First-principles data

Calculations on RbTbCdTe3 [Cmcm] with hybrid DFT (HSE06) (remark: 4f levels left out) yield a theoretical band gap of 2.16 eV.

With optPBE-vdW, we obtain for the silver telluride Ag2Te3 [No. 166] a theoretical band gap of 0.00 eV.

With r²SCAN+rVV10, we obtain for ZnInF3 [Pm-3m] a theoretical band gap of 2.92 eV.

With hybrid DFT (HSE06), we obtain for C9H13N3O4 [No. 2] a theoretical band gap of 4.04 eV.

Calculations on cubic perovskite BZO with r²SCANh yield a theoretical band gap of 4.57 eV. Experimentally, it has a band gap of 5.0 eV (perovskite, powder, optical spectroscopy).

With hybrid DFT (HSE06), we obtain for HgTe [P42/mnm] a theoretical band gap of 0.00 eV. When HgTe (F-43m) is measured, the band gap is 0 eV (a semimetal, at an unstated temperature).

With hybrid DFT (HSE06), we obtain for the lanthanum hafnium tantalum oxide LaHfTaO6 [No. 19] a theoretical band gap of 5.66 eV.

With SCAN, we obtain for intermetallic AgCu2Al [No. 40] (keeping the AgCu2Sn lattice) a theoretical band gap of 0.00 eV.

With hybrid DFT (HSE06), we obtain for NiH10P4O16 [No. 2] a theoretical band gap of 6.10 eV.

Calculations on the (10-10) surface of CaVGe3 [P63/mmc] (15.9 Å film) with HISS yield a theoretical band gap of 0.00 eV.

With hybrid DFT (HSE06), we obtain for VP2O7 [No. 4] a theoretical band gap of 2.79 eV.

With DFT-PBEsol, we obtain for RbTlP [C2/m] a theoretical band gap of 0.00 eV.

With GLLB-SC, we obtain for zinc-blende cadmium(II) selenide (under biaxial strain of +2.4% in the (110) plane) a theoretical band gap of 1.12 eV. When unstrained CdSe (sphalerite, F-43m) is measured, the band gap is 1.7 eV (300 K, direct).

Calculations on intermetallic Sc4Ru [No. 87] (keeping the Sc4Co lattice) with DFT (LDA) yield a theoretical band gap of 0.00 eV.

Calculations on Al2InPAs2 [No. 8] with DFT (LDA) yield a theoretical band gap of 1.12 eV.

With hybrid DFT (HSE06), we obtain for Ta2Hg2O7 pyrochlore a theoretical band gap of 2.13 eV. When Ta2Hg2O7 (Fd-3m) is measured, the band gap is 1.8 eV.

With hybrid DFT (HSE06), we obtain for the silver indium telluride AgIn5Te8 [No. 216] a theoretical band gap of 0.00 eV. Experimentally, AgIn5Te8 (alloy, I-42m) has a band gap of 0.99 eV (UV-vis absorption).

Calculations on BiNiO3 (bismuth nickel oxide) [No. 62] with DFT (r2SCAN) yield a theoretical band gap of 1.11 eV. In experiments on BiNiO3 (triclinic distorted perovskite, P-1), the band gap is 1.1 eV (powder, soft X-ray emission and absorption).

With HISS, we obtain for intermetallic HfRhCuAl [No. 216] a theoretical band gap of 0.00 eV.

With hybrid DFT (HSE06), we obtain for Sr2AsO4Br [No. 57] a theoretical band gap of 5.17 eV.

Calculations on hexagonal mercury oxide with hybrid DFT (HSE06) yield a theoretical band gap of 2.61 eV. When HgO (Pnma) is measured, the band gap is 1.9 eV (powder).

With r²SCAN+rVV10, we obtain for Ti2Cr2C3N [R-3m] a theoretical band gap of 0.00 eV.

With HISS, we obtain for AgGaTe2 (silver gallium ditelluride) [No. 122] a theoretical band gap of 1.64 eV. In the lab, it shows a band gap of 1.32 eV (chalcopyrite, 298 K, direct).

Calculations on UKOS2 [No. 11] with hybrid DFT (HSE06) yield a theoretical band gap of 3.00 eV.